Calculated properties

With DFT (LDA), we obtain for HfSc$_3$Ta$_4$Ga$_4$ (space group I4mm) (-4.5% uniaxial deformation along [100]) a computed band-gap energy of 0.00 eV. Calculations on GaO(OH)·H$_2$O (space group P1) (spin-restricted) with r²SCAN+U yield a V/N of 7.9 Å^3/atom. Calculations on AuZr$_6$N$_4$ (space group Cmcm) with DFT (r2SCAN) yield an unscreened Drude plasma energy of 3.09 eV, an unscreened plasma energy (minimum over polarisation directions) of 2.41 eV, a lowest plasmon frequency of 15.35 eV, a LSPR quality factor −ε′/ε″ (λ = 633 nm) of 0.23, a solar absorptance α$_s$ (opaque) of 41 % and a T$_{lum}$ (film thickness 10 nm) of 28 %. Calculations on CaZn2GaAl (space group Imm2) with DFT (r2SCAN) yield a modulus of the gallium nuclear quadrupole coupling e²Qq/h of 10.3 MHz, a highest zero-field quadrupole resonance frequency of the Ga nuclei of 5.32 MHz, an EFG tensor eigenvalue V$_{zz}$ for Al of -1.23 ×10²¹ V/m², an electric field gradient asymmetry η at the aluminum nucleus of 0.33, a modulus of the aluminum nuclear quadrupole coupling e²Qq/h of 4.35 MHz and a highest zero-field quadrupole resonance frequency of the Al nuclei of 1.28 MHz. With DFT (r2SCAN), we obtain for Co$_{0.61}$B$_{0.2}$P$_{0.19}$ metallic glass (remark: a learned potential made the glass; this method failed its lab check) a κ$_L$(300 K) of 0.83 W m-1 K-1. With hybrid DFT (HSE06), we obtain for Cd2ZnSe3 (space group I-4m2) (at 6 GPa) a computed minimum direct energy gap of 1.940 eV. Measurements on Cd2ZnSe3 (alloy, P63mc) at ambient pressure find a band gap of 1.99 eV (295 K, photoluminescence). Calculations on the (100) facet of K$_2$(OH)Br (space group P2$_1$/m) (H termination above Br, from the bulk band edges) with hybrid DFT (HSE06) yield a CBM depth below vacuum of 1.09 eV. Calculations on YN$_2$ (space group C2/c) with hybrid DFT (HSE06) yield a mean density of states in a window of roughly ±0.2 eV centred on E$_F$ of 0.394 states/eV per atom. With DFT (r2SCAN), we obtain for CaLaNiAu (space group Amm2) a width of the hyperbolic region of 0.00 eV and a mean imaginary part of the interband dielectric function from 800 to 2500 nm of 33. With r²SCAN+SOC, we obtain for Mn$_2$TaTe$_6$ (space group C2/m) an orbital magnetic moment of manganese with spins along [−0.93 0 1] of 0.054 μB, an orbital magnetic moment of tantalum with spins along [−0.93 0 1] of -0.032 μB, a m$_{orb}$(Mn) for M ∥ b of 0.052 μB and a m$_{orb}$(Ta) for M ∥ b of -0.042 μB. With DFT (r2SCAN), we obtain for LaFeNi$_2$ (space group P6$_3$/mmc) a density of states at the Fermi energy of 0.73 per eV per atom. Calculations on Hf$_3$SeS$_5$ (space group R3) with optPBE-vdW yield a heat of formation of -1.70 eV/atom. Calculations on Ba$_3$AgO (space group C2/m) with r²SCAN+rVV10 yield an energy above the convex hull of 107 meV atom⁻¹, a cohesive energy E$_c$ of 3.66 eV/atom and a density of 4.74 g/cc. With DFT (r2SCAN), we obtain for La2Ru3Al (space group P63/mmc) a total magnetic moment per atom of 0.33 Bohr magnetons per atom. Calculations on Hg4SSe2Te (space group P3m1) (on the lattice of Cd4SSe2Te) with hybrid DFT (HSE06) yield a computed band-gap energy of 0.00 eV. With HSE03, we obtain for TaNb5V2C4 (space group Pm) a mean density of states in a window of roughly ±0.4 eV centred on E$_F$ of 0.331 states/eV per atom.